First-principles data

Zr₃RuCu₂ (P4/mmm, no. 123); r²SCAN; cell volume per atom: 17.3 Å³ per atom
Rb₂YScS₄ (P3̄m1, no. 164); PET-OMat-S (machine-learned potential); cell volume per atom: 26.2 Å³ per atom
α-NiMoO4 (C2/m); r2SCAN+U; cell volume per atom: 12.3 Å³ per atom
TlAg₂SnBr₈ (P1̄, no. 2); r2SCAN+rVV10; cell volume per atom: 29.6 Å³ per atom
Mg₃Zn₂Sn (P4/mmm, no. 123); PBEsol; cell volume per atom: 19.4 Å³ per atom
SiAs₂Se₇ (P2/c, no. 13); r2SCAN+rVV10; cell volume per atom: 32.0 Å³ per atom
K3BaSc4AsSe7 (Cm); r²SCAN; cell volume per atom: 26.4 Å³ per atom
PdAg₂Ga (Fmmm, no. 69); PBEsol; cell volume per atom: 15.7 Å³ per atom
YFe2CoC (P4/mmm); SevenNet-l3i5 (machine-learned potential); cell volume per atom: 12.1 Å³ per atom
ErCo₅P₃ (Pnma, no. 62); r²SCAN; cell volume per atom: 11.9 Å³ per atom
zinc hexafluorozirconate (ZnZrF₆) (P3̄1c, no. 163); r²SCAN; cell volume per atom: 13.6 Å³ per atom
Rh5Ir3 (P4/mmm); r²SCAN; cell volume per atom: 13.9 Å³ per atom
Rb₂Y₂TeS₃ (P3m1, no. 156); r2SCAN+rVV10; cell volume per atom: 29.1 Å³ per atom
Mg2HgZnS4 (R3m); PET-MAD-S 1.6 (machine-learned potential); cell volume per atom: 22.7 Å³ per atom
Y₃Co₁₃B₂ (P6/mmm, no. 191); r²SCAN; cell volume per atom: 12.8 Å³ per atom
C₁₀H₆Cl₂N₂O₂ (P2₁/c, no. 14); r2SCAN+rVV10; cell volume per atom: 11.2 Å³ per atom; vs experiment: volume 11.74 Å³/atom (173 K, diffraction)
Ga₇P₃As₃Sb (R3m, no. 160), +2.4% [0001] uniaxial strain; r2SCANh; cell volume per atom: 22.7 Å³ per atom
Cd₃Zn₂Se₄Te (Imm2, no. 44); r²SCAN; cell volume per atom: 27.3 Å³ per atom
Zr₂Se (P6₃/mmc, no. 194); LDA; cell volume per atom: 20.8 Å³ per atom; vs experiment: Zr2Se (Pnnm): volume 19.98 Å³/atom (diffraction)
RhCoPd₂As₂ (P4̄m2, no. 115); r²SCAN; cell volume per atom: 14.6 Å³ per atom
In₇AlN₈ (Cm, no. 8), at a pressure of 8 GPa; PBEsol; cell volume per atom: 14.1 Å³ per atom
SnMoS₄ (R3m, no. 160); optB88-vdW; cell volume per atom: 20.5 Å³ per atom
β1-Cu₃Al (Fm3̄m, no. 225); PBEsol; cell volume per atom: 12.0 Å³ per atom
Ti₃Nb₂V₂N₇ (R3m, no. 160), at a pressure of 5 GPa; SevenNet-l3i5 (machine-learned potential); cell volume per atom: 9.6 Å³ per atom
Sr₂NiPt₃Al₄ (P4̄m2, no. 115); r²SCAN; cell volume per atom: 19.3 Å³ per atom
Hf₃Ta₄TiSi₄ (Amm2, no. 38), +1% (001) biaxial strain; r²SCAN; cell volume per atom: 17.0 Å³ per atom
Co11Ni2Ga3 (R-3m); r²SCAN; cell volume per atom: 11.4 Å³ per atom
Y3SiO (Pnma); r²SCAN; cell volume per atom: 20.8 Å³ per atom
Fe₂Pt₆Be (Fm3̄m, no. 225); r²SCAN; cell volume per atom: 14.4 Å³ per atom
ThTc₂ (P6₃/mmc, no. 194); r²SCAN; cell volume per atom: 19.3 Å³ per atom
CaSbF5 (Pbcm); r²SCAN; cell volume per atom: 13.8 Å³ per atom
CaMg₂Bi₂ (P3̄m1, no. 164), +0.75% (0001) biaxial strain; r²SCAN; cell volume per atom: 30.4 Å³ per atom; vs experiment: unstrained CaMg2Bi2 (P-3m1): volume 29.57 Å³/atom (173 K, diffraction)